Calculated properties

We ran PBEsol+D3(BJ) on hcp Zn (P6_3/mmc, no. 194) (+2.4% (0001) biaxial strain) (remark: doubtful: the average over energy may be far from the value at the Fermi level itself, and can even change the other way) and found that its N(E) within ~0.2 eV of E_F is 0.226 states/eV per atom.
We ran r²SCAN on Sr2Ca5N10 (C2/m, no. 12) and found that its ΔH_f is -0.69 eV atom⁻¹.
We ran r2SCAN+rVV10 on VOF3 (P2_1/c, no. 14) and found that its density is 3.25 g/cc, its energy relative to the most stable decomposition products is -48 meV/atom and its E_coh is 4.98 eV atom⁻¹. In experiments on VOF3 (phase not stated), the density is 2.459 g/cm³ (293 K, pycnometry).
We ran r²SCAN on γ′-TaCo3 and found that its density is 12.54 g/cc and its density of states at the Fermi level is 0.67 per eV per atom. Experimentally, it has a density of 12.25 g/cm³ (α, Cu3Au type, X-ray density, metastable phase, X-ray diffraction).
When ordered Rb0.5Li0.5EuF3 (P4/nmm, no. 129) is calculated with PBE, the density is 5.15 g/cc, the energy relative to the most stable decomposition products is 7 meV/atom, the E_coh is 4.69 eV atom⁻¹ and the density of states at the Fermi level is 0.10 per eV per atom.
When galena (PbS) (Fm-3m, no. 225) is calculated with LDA, the longitudinal sound velocity v_l (polycrystalline) is 3.741 km s⁻¹, the polycrystalline transverse sound velocity is 2.091 km s⁻¹ and the Debye temperature derived from elastic moduli is 237.4 K. As measured, it has a longitudinal speed of sound of 3450 m/s (300 K, ultrasonic pulse-echo), a transverse speed of sound of 1900 m/s (300 K, ultrasonic pulse-echo) and a Debye temperature of 227 K (200 K, calorimetric).
When wurtzite AlN (P63mc) (-2.25% biaxial strain in the (0001) plane, other dimensions held) is calculated with MEAM (force field), the E_strained − E_unstrained is 18.67 meV/atom and the mean in-plane normal stress in the tension-positive convention is -13.47 GPa.
When Sn2(BO3)Br (P321) is calculated with PBE, the volume is 20.3 Å^3/atom.
When NbMnGa (P-62m, no. 189) (double counting: fixed, kelvin: 600) is calculated with PBEsol+DMFT at 600 K with a fixed double counting, the spectral weight on magnetic ions normalised to the total at the poorer edge of the DMFT energy gap, assigned 0 if there is no gap or a broad band sets it is 0.0 %.
We ran r2SCAN+rVV10 on CsIO2F2 (Cmcm) and found that its calculated E_g is 5.11 eV. Measurements on CsIO2F2 (Pca21) find a band gap of 4.5 eV (powder).
When TlBiO2 (I-4m2, no. 119) is calculated with r2SCAN+rVV10, the density is 9.15 g/cc, the energy relative to the most stable decomposition products is 76 meV/atom and the E_coh is 3.68 eV atom⁻¹.
We ran PBEsol on CsCl-type RuGa (+1% (110) biaxial strain) and found that its intrinsic resistivity at 300 K is 12.3 micro-ohm cm.
We ran r²SCAN on ZrNiCuSn (F-43m, no. 216) and found that its net magnetic moment μ is 0.00 μ_B/atom.
When ordered Hg0.5Zn0.5S (P6_3mc, no. 186) is calculated with PBEsol, the lowest ω_opt(Γ) (< 0 if imaginary) is 24.36 cm⁻¹, the average lattice thermal conductivity at 300 K is 2.115 W m-1 K-1, the κ_L perpendicular to c at 300 K is 2.466 W m-1 K-1, the lattice thermal conductivity in the c direction at 300 K is 1.414 W m-1 K-1 and the Tr(κ_L)/3 at 300 K with zero isotopic mass variance is 2.157 W m-1 K-1.
When Mn3FeF10 (P-1, no. 2) is calculated with PBE, the calculated E_g is 0.10 eV.
We ran r²SCAN on CsFe2Se3 (Cmcm) and found that its largest atom-resolved magnetic moment is 3.22 Bohr magnetons, its saturation magnetisation μ_0M_s is 0.00 T and its E(lowest non-FM order) − E(FM) is -448 meV per magnetic atom. In the lab, it shows an ordered moment of 1.705 μB (single crystal, for Fe, 4 K, single-crystal neutron diffraction).